In the lab, CoGe (P213) shows a resistivity of 120 μΩ cm (300 K). phonons alone in r²SCAN, at 300 K predicts that monoclinic CoGe (C2/m) has a r2SCAN electron mean free path at 300 K, including any spin-orbit correction of 8.0 nm and an intrinsic (phonon-limited) resistivity ρ at 300 K of 14.64 μΩ cm. phonons alone in r²SCAN, at 300 K predicts that Mg12N3Sc2 (R-3m, No. 166) has a r2SCAN electron mean free path at 300 K, including any spin-orbit correction of 18.0 nm and a ρph(300 K) from r2SCAN with any SOC correction of 10.54 μΩ cm. the Boltzmann equation for a metal (on r²SCAN's electron-phonon coupling, with PBEsol's spin-orbit correction) gives NbRe2Ti (Fm-3m, No. 225) a r2SCAN electron mean free path at 300 K, including any spin-orbit correction of 15.5 nm, a ρph(300 K) from r2SCAN with any SOC correction of 6.70 μΩ cm, a r2SCAN square-wire resistivity ρ (w = 8 nm, T = 300 K, any SOC correction included) of 20.3 μΩ cm, a r2SCAN Drude scattering time τ of electrons at 300 K, including any SOC correction of 19.2 fs, a r2SCAN electrical resistivity anisotropy ratio (max/min, including any SOC correction) of 1.00 and a lowest principal value of ρe-ph at 300 K from r2SCAN with any correction for spin-orbit interaction of 6.70 μΩ cm. the Boltzmann equation for a metal (on r²SCAN's electron-phonon coupling, with PBEsol's spin-orbit correction) gives eta-Hf3N2 (R-3m) a r2SCAN electron mean free path at 300 K, including any spin-orbit correction of 7.3 nm, an intrinsic (phonon-limited) resistivity ρ at 300 K of 30.89 μΩ cm, a r2SCAN square-wire resistivity ρ (w = 8 nm, T = 300 K, any SOC correction included) of 40.3 μΩ cm, a r2SCAN Drude scattering time τ of electrons at 300 K, including any SOC correction of 13.0 fs, a r2SCAN electrical resistivity anisotropy ratio (max/min, including any SOC correction) of 1.76 and a lowest principal value of ρe-ph at 300 K from r2SCAN with any correction for spin-orbit interaction of 22.01 μΩ cm. the Boltzmann equation for a metal (on r²SCAN's electron-phonon coupling, with PBEsol's spin-orbit correction) gives C3HfTi2 (Immm, No. 71) a r2SCAN electron mean free path at 300 K, including any spin-orbit correction of 20.0 nm, an intrinsic (phonon-limited) resistivity ρ at 300 K of 15.67 μΩ cm, a r2SCAN square-wire resistivity ρ (w = 8 nm, T = 300 K, any SOC correction included) of 43.0 μΩ cm, a r2SCAN Drude scattering time τ of electrons at 300 K, including any SOC correction of 24.8 fs, a r2SCAN electrical resistivity anisotropy ratio (max/min, including any SOC correction) of 1.07 and a lowest principal value of ρe-ph at 300 K from r2SCAN with any correction for spin-orbit interaction of 15.25 μΩ cm. the Boltzmann equation for a metal (on r²SCAN's electron-phonon coupling, with PBEsol's spin-orbit correction) predicts that Hf3Ni4Si4 (Immm, No. 71) has a r2SCAN electron mean free path at 300 K, including any spin-orbit correction of 21.8 nm, an intrinsic (phonon-limited) resistivity ρ at 300 K of 35.92 μΩ cm, a r2SCAN square-wire resistivity ρ (w = 8 nm, T = 300 K, any SOC correction included) of 60.1 μΩ cm, a r2SCAN Drude scattering time τ of electrons at 300 K, including any SOC correction of 43.2 fs, a r2SCAN electrical resistivity anisotropy ratio (max/min, including any SOC correction) of 4.92 and a lowest principal value of ρe-ph at 300 K from r2SCAN with any correction for spin-orbit interaction of 23.44 μΩ cm.